CuMg30MnO32 (P4/mmm, #123) | r2SCAN+U (remark: the magnetic order is undecided) | maximum local moment m_max 4.10 Bohr magnetons | μ_0M_s 0.08 T | energy by which FM order is favored over the best competing order -131 meV per magnetic atom
Ni3Pd13Te2 (C2/m, #12) | r²SCAN (remark: the magnetic order is undecided) | maximum local moment m_max 1.16 Bohr magnetons | absolute spin polarisation at the Fermi level 14 %
CaNi3Se4 (Cmcm, #63) | r²SCAN | maximum local moment m_max 1.22 Bohr magnetons | μ_0M_s 0.00 T
SrInRuO5 (Pbam, #55) | r²SCAN | maximum local moment m_max 1.53 Bohr magnetons | μ_0M_s 0.00 T | energy by which FM order is favored over the best competing order -12 meV per magnetic atom
MoMn3AlAs4 (Cmc2_1, #36) | r2SCAN+rVV10 (remark: the magnetic order is undecided) | maximum local moment m_max 3.82 Bohr magnetons | μ_0M_s 0.80 T | absolute spin polarisation at the Fermi level 14 %
Li2CoFeAlS5 (P1, #1) | r²SCAN (remark: the magnetic order is undecided) | maximum local moment m_max 3.54 Bohr magnetons | μ_0M_s 0.12 T | energy by which FM order is favored over the best competing order -173 meV per magnetic atom
CuTcAsO7 (P-1) | r2SCAN+U+rVV10 | maximum local moment m_max 0.73 Bohr magnetons | μ_0M_s 0.00 T | energy by which FM order is favored over the best competing order -4 meV per magnetic atom
LiNbO3-type LiReO3 | r2SCAN+rVV10 | maximum local moment m_max 0.58 Bohr magnetons | μ_0M_s 0.00 T | absolute spin polarisation at the Fermi level 0.00 % | energy by which FM order is favored over the best competing order -39 meV per magnetic atom
V4MnNi10 (Immm, #71) | r²SCAN (remark: the magnetic order is undecided) | maximum local moment m_max 3.13 Bohr magnetons | μ_0M_s 0.13 T | absolute spin polarisation at the Fermi level 4 % | energy by which FM order is favored over the best competing order 0.0 meV per magnetic atom
HoMnFeSi2 (Cccm, #66) | r²SCAN (remark: 4f moments left out) | maximum local moment m_max 2.36 Bohr magnetons | μ_0M_s 0.00 T | absolute spin polarisation at the Fermi level 0.00 % | energy by which FM order is favored over the best competing order -12 meV per magnetic atom
Co6RhPt (P-6m2, #187) | r²SCAN | maximum local moment m_max 2.05 Bohr magnetons | μ_0M_s 1.54 T | absolute spin polarisation at the Fermi level 66 % | energy by which FM order is favored over the best competing order 81 meV per magnetic atom
Mn2Hf3MoN3 (P4/mmm, #123) | r²SCAN | maximum local moment m_max 2.28 Bohr magnetons | μ_0M_s 0.00 T | absolute spin polarisation at the Fermi level 0.00 %
CaMnO2 (R-3m, #166) | r2SCAN+U | maximum local moment m_max 4.31 Bohr magnetons | μ_0M_s 0.00 T | energy by which FM order is favored over the best competing order -11 meV per magnetic atom
bilayer calcium ruthenate (Ca3Ru2O7) (Cmc2_1, #36) | r²SCAN (remark: the magnetic order is undecided) | maximum local moment m_max 1.13 Bohr magnetons | μ_0M_s 0.32 T | absolute spin polarisation at the Fermi level 100 % | energy by which FM order is favored over the best competing order 0.0 meV per magnetic atom; vs lab value: ordered moment 1.8 μB (orthorhombic double-layered perovskite, AF-b phase, single crystal, for Ru, 3.5 K, magnetic neutron diffraction)
Mn2BeC (R-3m) | r²SCAN | maximum local moment m_max 2.36 Bohr magnetons | μ_0M_s 1.37 T | absolute spin polarisation at the Fermi level 51 % | energy by which FM order is favored over the best competing order 52.3 meV per magnetic atom
HfNi2N (P2_1/c, #14) | r²SCAN (remark: the magnetic order is undecided) | maximum local moment m_max 0.81 Bohr magnetons | μ_0M_s 0.28 T | absolute spin polarisation at the Fermi level 52 % | energy by which FM order is favored over the best competing order 0.0 meV per magnetic atom